compound  symmetry  system  functional  remark  result  observed
Fe₂Pd₈Ir  C2/m  -  PBEsol  -  total magnetic moment per atom 0.8 μB per atom  -
LaYTe3  Pnma  -  r2SCAN + SOC  -  valence-band spin splitting 0.00 meV; linear-in-k valence-band spin-splitting parameter 0.00 eV Å; SOC-induced conduction-band spin splitting 0.00 meV; CB spin-splitting coefficient α 0.00 eV Å  -
C₁₀H₇F₂N₃O  P-1  -  PBEsol+D3  doubtful  hole conductivity effective mass (directional harmonic mean) 7.944 m_0  -
Ba₃GeO₅  R3m  -  r²SCAN  -  O 2p orbital occupancy per atom 5.3; occupied O 2p band centre relative to the VBM -1.96 eV  -
diamond-cubic germanium  -  F–P complex (Fᵢ–P_Ge)  HSE06  -  defect magnetic moment μ in the q = 0 state 0 μ_B  -
Ti₃Pd₂In₃  P-62m  -  r²SCAN  -  total magnetic moment per atom 0.1 μB per atom  -
NaCl-type strontium selenide  -  on the r2SCAN+rVV10 structure  r2SCAN+rVV10 with independent particles and HSE06's gap  -  optical permittivity ε_opt 4.70  electronic permittivity = 4.9 (rock-salt)
C₃₀H₃₄Co₂N₄O₈  P-1  -  r2SCAN+rVV10  -  C11 42.4 GPa; C12 20.6 GPa; C13 13.7 GPa; C22 25.7 GPa; C23 12.4 GPa; C33 22.9 GPa  -
Sc₃Rh₄Al  R-3m  -  r²SCAN  -  electronic density of states at the Fermi level N(EF) 0.18 per eV per atom  -
Dy₂Fe₂Si₂C  C2/m  -  r²SCAN  With all its spins parallel, the crystal lies 37 meV per spin above this order in r2SCAN, which is far less than in the model. So its spins don't follow the model, and none of these values can be relied on  Curie–Weiss temperature excluding 4f moments -748 K  -
Hf3ZrC2Sn2  P3m1  -  r2SCAN+D3(BJ)-ATM  -  mean density of states in a window of roughly ±0.2 eV centred on EF 0.363 states/eV per atom  -
C12H12CdCl2N2  C2/c  -  r2SCAN+rVV10  -  m* of holes at 7° from the normal to (100) 1.6 m_0; b-axis hole mass mh,b 8.9 m_0; valence-band hole effective mass at an angle of 7° to c 9.9 m_0  -
K₃Na₂LiPoO₆  Cc  -  r²SCAN  -  average Bader charge of K 0.83 e; average Bader charge of Na 0.86 e; average Bader charge of Li 0.88 e; average Bader charge of Po 2.89 e; average Bader charge of O -1.33 e  -
TlCoInF₆  C2/m  -  r2SCAN+U  -  average Bader charge of Tl 0.90 e; average Bader charge of Co 1.56 e; average Bader charge of In 2.20 e; average Bader charge of F -0.78 e  -
ordered Hf₀.₅Zr₀.₅Ni₅  Pmmm  -  r²SCAN  -  total magnetic moment per atom 0.3 μB per atom  -
Sr7Zr(BO3)6  R-3  electrons  r2SCAN + SOC  -  Seebeck coefficient (1e+18 cm⁻³ doping, 600 K) -658 μV K⁻¹; Seebeck coefficient (1e+19 cm⁻³ doping, 600 K) -460 μV K⁻¹; Seebeck coefficient (1e+20 cm⁻³ doping, 600 K) -265 μV K⁻¹; Seebeck coefficient (1e+21 cm⁻³ doping, 600 K) -83 μV K⁻¹  -
glassy O-Hf-Si (16.7 at.% Hf and 16.7 at.% Si, balance O)  -  Ni interstitial (Niᵢ), mean over sites  HSE06  this method failed its lab check; a learned potential made the glass  (2+/+) double donor level above the valence band 3.00 eV; (2+/+) double donor level below the conduction band 2.94 eV; (+/0) donor level above the valence band 4.64 eV; (+/0) donor level below the conduction band 1.30 eV  -
Nb₅Se₄(110) [I4/m]/V₃B₂(110) [P4/mbm] interface  -  -  r2SCAN+rVV10  -  separation work 2.75 J m-2; shortest interfacial contact distance 2.45 Å; work function of Nb₅Se₄ minus that of V₃B₂ -1.25 eV  -
IrBiAs  P2₁/c  -  r²SCAN  -  C44 73.3 GPa; C55 70.0 GPa; C66 92.7 GPa; C15 10.5 GPa; C25 -20.1 GPa; C35 -17.0 GPa  -
BiInF₆  R-3  -  GAM  doubtful: it relaxed to a cell whose proportions differ from the given one's by over 8%  hole conductivity effective mass (directional harmonic mean) 1.596 m_0; G_VRH 13.90 GPa; polycrystalline Young's modulus (Hill) 28.65 GPa; C11 25.83 GPa; C12 -9.93 GPa  -
La₂Pd₂Ge  Immm  -  r²SCAN  -  average Bader charge of La 1.41 e; average Bader charge of Pd -0.95 e; average Bader charge of Ge -0.93 e  -
ordered WSe₀.₅Te₁.₅  Pmc2₁  nanosheet, 1 layer  rVV10  -  cleaving energy 0.5 J m-2  -
NaH2PO4·2H2O  P212121  -  r²SCAN  -  distance to the convex hull 0.0 meV/atom; cohesion energy 4.08 eV/atom; crystal density 1.96 g/cm³  density = 1.91 g/cm³ (given as specific gravity)
ordered In₀.₇₅Al₀.₂₅N  Cm  -  r²SCAN  -  mean In on-site force constant 256 N/m; mean Al on-site force constant 254 N/m; mean N on-site force constant 246 N/m  -
TaCr2N  Cmmm  -  r²SCAN  -  theoretical bandgap energy 0.0 eV  -
scandium dioxide  C2/m  -  r²SCAN  -  mean phonon frequency ⟨ω⟩ for Sc atoms 294 1/cm; mean phonon frequency ⟨ω⟩ for O atoms 457 1/cm  -
ScPd5In4  P4/mmm  -  r²SCAN  metallic, and in good metals electrons carry most of the heat  ratio of bulk to shear moduli (K/G) 3.66; P-wave velocity VP 4.24 km/s; transverse acoustic velocity 1.90 km/s; average sound speed v_avg 2.14 km/s; Debye temperature 246 K; minimum lattice contribution to the thermal conductivity 0.66 W/(m·K)  -
TiNbCuAl₃  R3m  -  PBEsol  -  bulk elastic modulus 145 GPa  -
a-ZrO₂ with a crystalline Nb₃AlN₄ metal gate, with 2 interfacial O atoms per nm²  -  -  r2SCAN with HSE06 band edges  a learned potential made the glass; doubtful  barrier height ΦBp 3.952 eV  -
carbon oxysulfide  R3m  -  HSE06+D3  without LO-TO splitting  ω_max(Γ) 2103 1/cm  COS (R3m): highest zone-centre phonon = 2004 cm⁻¹ (film, 65 K, infrared transmission at normal incidence)
NiSnCl6  P-31c  119Sn Mössbauer spectrum  r2SCAN+rVV10  -  isomer shift (IS) at the Sn site relative to CaSnO₃ or SnO₂ 0.75 mm/s; Sn Mössbauer ΔEQ -0.09 mm/s; EFG tensor eigenvalue Vzz for Sn 1.12 ×10²¹ V/m²; asymmetry parameter η of the Sn EFG tensor 0.00  -
RbRh(SeO₄)₂  R-3  -  r²SCAN  -  average Bader charge of Rb 0.91 e; average Bader charge of Rh 1.55 e; average Bader charge of Se 2.91 e; average Bader charge of O -1.03 e  -